DFT results

Ti5MoRh4 in P4/mmm; DFT-r2SCAN; modulus of rigidity (G) 32.1 GPa; Young's modulus 91.3 GPa; Poisson coefficient 0.42; calculated density 8.31 g/cm3; modulus of hydrostatic compression 199 GPa; AU 14
Ca2HfTiO6 in R-3; DFT-r2SCAN; modulus of rigidity (G) 63 GPa; Young's modulus 164 GPa
BaNiCuZn in R3m; DFT-r2SCAN; modulus of rigidity (G) 20.9 GPa; Young's modulus 56.0 GPa; Poisson coefficient 0.34; calculated density 6.31 g/cm3; modulus of hydrostatic compression 56.3 GPa; AU 2.3
scheelite lithium lutetium fluoride; DFT-r2SCAN; modulus of rigidity (G) 35.7 GPa; Young's modulus 95.0 GPa; Poisson coefficient 0.33; calculated density 6.24 g/cm3; modulus of hydrostatic compression 92.2 GPa; AU 1.1; vs lab value: density 6.15 g/cm³, bulk modulus 85 GPa (tetragonal I4_1/a, Birch-Murnaghan fit to experimental P-V data)
Fe3ZnB2 in C2/m; DFT-r2SCAN; modulus of rigidity (G) 113 GPa; Young's modulus 283 GPa
SrCo3(P2O7)2 in P21/c; r2SCAN+U; modulus of rigidity (G) 49.4 GPa; Young's modulus 127 GPa; Poisson coefficient 0.28; calculated density 3.97 g/cm3; modulus of hydrostatic compression 96.2 GPa; AU 0.23
PdPtAgAl in P4mm; DFT-r2SCAN; modulus of rigidity (G) 59.0 GPa; Young's modulus 158 GPa; Poisson coefficient 0.34; calculated density 12 g/cm3; modulus of hydrostatic compression 161 GPa; AU 0.31
TiSnSb in Fddd; DFT-r2SCAN; modulus of rigidity (G) 53 GPa; Young's modulus 134 GPa
Sc3Zr3In2 in Pmmm; DFT-r2SCAN; modulus of rigidity (G) 46.6 GPa; Young's modulus 116 GPa; Poisson coefficient 0.25; calculated density 5.84 g/cm3; modulus of hydrostatic compression 78.0 GPa; AU 0.71
MoCrRh4 in Amm2; DFT-r2SCAN; modulus of rigidity (G) 121 GPa; Young's modulus 312 GPa; Poisson coefficient 0.29; calculated density 11.2 g/cm3; modulus of hydrostatic compression 248 GPa; AU 0.14
Ba3ErRu2O9 in P63/mmc; DFT-r2SCAN; modulus of rigidity (G) 60.2 GPa; Young's modulus 157 GPa; Poisson coefficient 0.31; calculated density 7.10 g/cm3; modulus of hydrostatic compression 134 GPa; AU 0.18
cadmium tin arsenide in Pbam; r2SCAN+rVV10; modulus of rigidity (G) 20 GPa; Young's modulus 54 GPa; vs lab value: CdSnAs2 (I-42d): Young's modulus 75 GPa
C16H14Cl2CuN4S2 in P2_1/c; r2SCAN+rVV10; modulus of rigidity (G) 4.9 GPa; Young's modulus 13.2 GPa; Poisson coefficient 0.36; calculated density 1.77 g/cm3; modulus of hydrostatic compression 15.0 GPa; AU 1.6
WIr7 in Fm-3m; DFT-r2SCAN; modulus of rigidity (G) 243 GPa; Young's modulus 600 GPa; Poisson coefficient 0.23; calculated density 22.1 g/cm3; modulus of hydrostatic compression 377 GPa; AU 0.19
LaNiAu in C2/m; DFT-r2SCAN; modulus of rigidity (G) 11.7 GPa; Young's modulus 33.6 GPa; Poisson coefficient 0.44; calculated density 9.85 g/cm3; modulus of hydrostatic compression 83.7 GPa; AU 11
FeCoNi6 in P4/mmm; DFT-r2SCAN; modulus of rigidity (G) 101 GPa; Young's modulus 263 GPa; Poisson coefficient 0.29; calculated density 9.00 g/cm3; modulus of hydrostatic compression 213 GPa; AU 0.69
AgGe2SbTe4 in R-3m; DFT-r2SCAN; modulus of rigidity (G) 13 GPa; Young's modulus 35 GPa
hexagonal antiperovskite Ba3BiN; r2SCAN+rVV10; modulus of rigidity (G) 17 GPa; Young's modulus 42 GPa
BaLaIr4Ge4 in P4/mmm; DFT-r2SCAN; modulus of rigidity (G) 65.1 GPa; Young's modulus 159 GPa; Poisson coefficient 0.22; calculated density 11.1 g/cm3; modulus of hydrostatic compression 83.0 GPa; AU 1.1
ScRhAl in Imma; DFT-r2SCAN; modulus of rigidity (G) 66.4 GPa; Young's modulus 172 GPa; Poisson coefficient 0.30; calculated density 5.86 g/cm3; modulus of hydrostatic compression 139 GPa; AU 0.56
LuTaN2 in P63/mmc; DFT-r2SCAN; modulus of rigidity (G) 195 GPa; Young's modulus 474 GPa
ErFe2B2 in I4/mmm; DFT-r2SCAN; modulus of rigidity (G) 101 GPa; Young's modulus 252 GPa; Poisson coefficient 0.25; calculated density 8.80 g/cm3; modulus of hydrostatic compression 162 GPa; AU 2.5
iron orthosilicate in Pnma; r2SCAN+U; modulus of rigidity (G) 46 GPa; Young's modulus 124 GPa; vs lab value: shear modulus 51 GPa (300 K), Young's modulus 141 GPa (296 K, from the bulk modulus and Poisson's ratio measured by Chung)
Sc2Ni3Si in P6_3/mmc; DFT-r2SCAN; modulus of rigidity (G) 84.3 GPa; Young's modulus 214 GPa; Poisson coefficient 0.27; calculated density 5.98 g/cm3; modulus of hydrostatic compression 156 GPa; AU 0.40